First-principles data

At the the learned potential PET-MAD, at its own relaxed structure and not DFT's level, SrAg (P63/mmc) shows a MLIP-relaxed volume of 37.24 Å³ per atom, a MLIP formation energy (MLIP-relaxed structures) of -0.214 eV atom⁻¹ and a ΔE_MLIP vs. competing phases (all phases MLIP-relaxed) of 81 meV atom⁻¹. In experiments on SrAg (Pnma), the volume is 31.64 Å³/atom (diffraction). At the r2SCAN level, LiIrCdH6 (F-43m) shows a ΔE_hull of 0.0 meV atom⁻¹, a cohesive energy (E_coh) of 2.92 eV atom⁻¹, a ρ_calc of 6.75 g/cm³ and a heat of formation with spin-orbit effects included of -0.277 eV atom⁻¹. At the r2SCAN level, cubic Ta₃Ni (Pm3̄n) shows a min. optical phonon freq. at Γ (imag. as negative) of 91.35 cm⁻¹. According to r2SCAN+rVV10, triclinic aluminium orthovanadate (AlVO₄) (P1̄) has a volume of 11.7 Å³ per atom.